DFT results

rhombohedral Mg₃CdO₄ [R3̄m] / M06-SX / calculated minimum vertical band gap: 4.397 eV
rhombohedral BaBi₂O₄ [R3̄m] / GW (G₀W₀@r2SCAN) / calculated minimum vertical band gap: 3.779 eV
tetragonal SrSnN₂ [I4̄2d], using the CaSnN₂ cell parameters / hybrid DFT (HSE06) / calculated minimum vertical band gap: 2.874 eV
tetragonal lithium tetrathiophosphate (Li₃PS₄) [I4̄2m] / GW (G₀W₀@PBEsol) / calculated minimum vertical band gap: 4.661 eV
RbTlS [C2/m], (110) surface, 16.8 Å film / HISS / calculated minimum vertical band gap: 2.091 eV
monoclinic Sr₂ScSbO₆, (010) surface plane, 5.7 Å thin film / HSE12s / calculated minimum vertical band gap: 4.327 eV
ZnCu2SiS4 [Pmn21] / hybrid DFT (HSE06) / calculated minimum vertical band gap: 2.654 eV; vs experiment: smallest direct gap = 3.39 eV (wurtz-stannite, single crystal, E perpendicular to c, extrapolated to 0 K, piezoreflectance)
HgAl4P4Te [R3m] / MS0 / calculated minimum vertical band gap: 0.983 eV
monoclinic C₂H₈N₂ [P2₁/c] / rVV10 / calculated minimum vertical band gap: 4.048 eV
orthorhombic Ca₃VN₃ [Cmcm], (001) surface plane, 12.5 Å thin film / DFT (r2SCAN) / calculated minimum vertical band gap: 0.431 eV
orthorhombic beryllium silicon nitride, under 10 GPa pressure / hybrid DFT (HSE06) / calculated minimum vertical band gap: 6.653 eV
orthorhombic In₄S₄TeSe [Imm2] / DFT (PBEsol) / calculated minimum vertical band gap: 1.517 eV
tetragonal GaBP₂ [P4̄m2], under 4 GPa pressure / LC-ωPBE / calculated minimum vertical band gap: 5.945 eV
tetragonal LuSi₂TaO₈ [I4̄] / PBE0 / calculated minimum vertical band gap: 5.949 eV
orthorhombic Ca₂HgSSe₂ [Cmc2₁] / DFT (PBEsol) / calculated minimum vertical band gap: 1.583 eV
trigonal magnesium telluride (MgTe) [P3̄m1] / PBE0 / calculated minimum vertical band gap: 3.341 eV; vs experiment: MgTe (F-43m): band gap = 3.6 eV